r²SCAN+rVV10 predicts that Na2PuCdSb2 (Pmc21) has a ΔH_f of -0.6 eV per atom.
r²SCAN predicts that rhombohedral La3Pt8Sb (R3m) has a ΔH_f of -1.0 eV per atom.
r²SCAN predicts that rhombohedral CaIn(BO3)2 (R-3) has a ΔH_f of -2.4 eV per atom.
GGA-PBEsol predicts that monoclinic Ga5AlN2As4 (Cm) has a ΔH_f of -0.2 eV per atom.
rev-vdW-DF2 predicts that orthorhombic BaHgS2 (Pmc2_1) has a ΔH_f of -1.3 eV per atom.
LDA predicts that tetragonal AuIn3P2Te2 (P-4m2) has a ΔH_f of -0.2 eV per atom.
r²SCAN+U gives triclinic Sr15Cu8GaIr8O48 (P1) a ΔH_f of -1.9 eV per atom.
HSE06 predicts that rhombohedral CoCuO3 (R-3) (remark: doubtful: it includes the strain energy of another functional's geometry) has a ΔH_f of -0.6 eV per atom.
HSE06 predicts that In2Ga5Sb3Te6 (F222) has a ΔH_f of -0.3 eV per atom.
r²SCAN+U predicts that orthorhombic NiCoIr2O6 (Pmmm) has a ΔH_f of -1.1 eV per atom.
r²SCAN predicts that α-MnS has a ΔH_f of -1.1 eV per atom. Experiment gives it a formation enthalpy of -214 kJ/mol, or -1.11 eV/atom (298 K, thermochemical tables).
RPA@r²SCAN gives monoclinic IrPt5 (C2/m) a ΔH_f of 0.0 eV per atom.
r²SCAN+rVV10 gives monoclinic RbKSiTeS2 (C2/m) a ΔH_f of -1.1 eV per atom.
r²SCAN gives LiDy6S8 (C2/m) a ΔH_f of -2.3 eV per atom.
r²SCAN gives X1-Y2SiO5 a ΔH_f of -3.6 eV per atom. As measured, Y2SiO5 (C2/c) has a formation enthalpy of -2868 kJ/mol, or -3.716 eV/atom (high-temperature drop solution calorimetry).
GGA-PBEsol gives Sc3Pd2Sn4 (P-6) a ΔH_f of -0.7 eV per atom.